First-principles data

Calculations on Th6Mn23-type Y6Fe23 (Fm-3m) with r2SCAN meta-GGA yield an energy above the hull (EAH) of 0.0 meV atom⁻¹, a cohesive energy of the solid of 4.57 eV per atom, a density of states at the Fermi energy of 0.37 per eV per atom, an unrenormalised electronic heat capacity coefficient of 25.2 mJ/(mol K²) and a ρ of 6.80 g/cm^3. When LaNiO3 (R-3c) is measured, the Sommerfeld coefficient is 11.7 mJ/(mol K²) (on a single crystal). When LaNiO3 (rhombohedral, R-3c) is measured, the density is 7.219 g/cm³. With r2SCAN+U, we obtain for cubic perovskite LaNiO$_3$ an energy above the hull (EAH) of 21 meV atom⁻¹, a density of states at the Fermi energy of 0.11 per eV per atom, an unrenormalised electronic heat capacity coefficient of 1.25 mJ/(mol K²) and a ρ of 7.26 g/cm^3. Calculations on Pd7Sb3 (C2/m) with r2SCAN meta-GGA yield an energy above the hull (EAH) of 81 meV atom⁻¹, a cohesive energy of the solid of 4.00 eV per atom, a density of states at the Fermi energy of 0.44 per eV per atom, an unrenormalised electronic heat capacity coefficient of 10.3 mJ/(mol K²), a ρ of 10.79 g/cm^3 and a formation energy per atom including spin-orbit coupling of -0.359 eV per atom. With r2SCAN meta-GGA, we obtain for B$_7$Co$_{12}$Zr$_2$ (P$\bar{6}$) an energy above the hull (EAH) of 89 meV atom⁻¹, a cohesive energy of the solid of 5.60 eV per atom, a density of states at the Fermi energy of 0.43 per eV per atom, an unrenormalised electronic heat capacity coefficient of 21.4 mJ/(mol K²) and a ρ of 8.09 g/cm^3. With r2SCAN+rVV10, we obtain for AsSeSn$_2$ (R$\bar{3}$m) an energy above the hull (EAH) of 56 meV atom⁻¹, a cohesive energy of the solid of 3.40 eV per atom, a density of states at the Fermi energy of 0.52 per eV per atom, an unrenormalised electronic heat capacity coefficient of 4.92 mJ/(mol K²), a ρ of 6.54 g/cm^3 and a formation energy per atom including spin-orbit coupling of -0.223 eV per atom. Calculations on Y3CoCu (C2/m) with r2SCAN meta-GGA yield an energy above the hull (EAH) of 84 meV atom⁻¹, a cohesive energy of the solid of 4.26 eV per atom, a density of states at the Fermi energy of 0.85 per eV per atom, an unrenormalised electronic heat capacity coefficient of 10.05 mJ/(mol K²) and a ρ of 5.43 g/cm^3. Calculations on CaCu$_7$O$_{12}$ (Im$\bar{3}$) with r2SCAN meta-GGA yield an energy above the hull (EAH) of 59 meV atom⁻¹, a cohesive energy of the solid of 4.03 eV per atom, a density of states at the Fermi energy of 0.41 per eV per atom, an unrenormalised electronic heat capacity coefficient of 19.2 mJ/(mol K²) and a ρ of 5.99 g/cm^3. Calculations on AlCrMn$_8$Ta$_2$ (Cm) with r2SCAN meta-GGA yield an energy above the hull (EAH) of 103 meV atom⁻¹, a cohesive energy of the solid of 4.07 eV per atom, a density of states at the Fermi energy of 0.59 per eV per atom, an unrenormalised electronic heat capacity coefficient of 16.8 mJ/(mol K²), a ρ of 8.70 g/cm^3 and a formation energy per atom including spin-orbit coupling of -0.006 eV per atom. Experimentally, NiSn (phase not stated) has a formation enthalpy of -62.7 kJ/mol (298 K). With r2SCAN meta-GGA, we obtain for NiSn (P6/mmm) an energy above the hull (EAH) of 38 meV atom⁻¹, a cohesive energy of the solid of 4.13 eV per atom, a density of states at the Fermi energy of 0.61 per eV per atom, an unrenormalised electronic heat capacity coefficient of 2.90 mJ/(mol K²), a ρ of 8.64 g/cm^3 and a formation energy per atom including spin-orbit coupling of -0.170 eV per atom. Calculations on BaBi$_2$Sn$_2$ (R$\bar{3}$m) with r2SCAN+rVV10 yield an energy above the hull (EAH) of 65 meV atom⁻¹, a cohesive energy of the solid of 3.28 eV per atom, a density of states at the Fermi energy of 0.03 per eV per atom, an unrenormalised electronic heat capacity coefficient of 0.30 mJ/(mol K²), a ρ of 7.40 g/cm^3 and a formation energy per atom including spin-orbit coupling of -0.416 eV per atom. Calculations on Ge$_3$La$_2$Pd (Fmmm) with r2SCAN meta-GGA yield an energy above the hull (EAH) of 0.0 meV atom⁻¹, a cohesive energy of the solid of 4.91 eV per atom, a density of states at the Fermi energy of 0.58 per eV per atom, an unrenormalised electronic heat capacity coefficient of 8.16 mJ/(mol K²) and a ρ of 7.17 g/cm^3. Calculations on V2MoZn (Cmmm) with r2SCAN meta-GGA yield an energy above the hull (EAH) of 76 meV atom⁻¹, a cohesive energy of the solid of 4.16 eV per atom, a density of states at the Fermi energy of 0.83 per eV per atom, an unrenormalised electronic heat capacity coefficient of 7.84 mJ/(mol K²) and a ρ of 7.64 g/cm^3. Calculations on V2Ni2Ga (Cmmm) with r2SCAN meta-GGA yield an energy above the hull (EAH) of 54 meV atom⁻¹, a cohesive energy of the solid of 4.53 eV per atom, a density of states at the Fermi energy of 0.64 per eV per atom, an unrenormalised electronic heat capacity coefficient of 7.55 mJ/(mol K²) and a ρ of 7.80 g/cm^3. Calculations on InNiRhZr (F$\bar{4}$3m) with r2SCAN meta-GGA yield an energy above the hull (EAH) of 46 meV atom⁻¹, a cohesive energy of the solid of 5.14 eV per atom, a density of states at the Fermi energy of 0.38 per eV per atom, an unrenormalised electronic heat capacity coefficient of 3.60 mJ/(mol K²) and a ρ of 9.35 g/cm^3. With r2SCAN+rVV10, we obtain for BiNSnSr$_2$ (P4/mmm) an energy above the hull (EAH) of 99 meV atom⁻¹, a cohesive energy of the solid of 3.66 eV per atom, a density of states at the Fermi energy of 0.24 per eV per atom, an unrenormalised electronic heat capacity coefficient of 2.90 mJ/(mol K²), a ρ of 6.63 g/cm^3 and a formation energy per atom including spin-orbit coupling of -0.711 eV per atom. With r2SCAN meta-GGA, we obtain for CoGe$_3$La$_2$ (Fmmm) an energy above the hull (EAH) of 8 meV atom⁻¹, a cohesive energy of the solid of 4.78 eV per atom, a density of states at the Fermi energy of 0.21 per eV per atom, an unrenormalised electronic heat capacity coefficient of 2.94 mJ/(mol K²) and a ρ of 6.81 g/cm^3.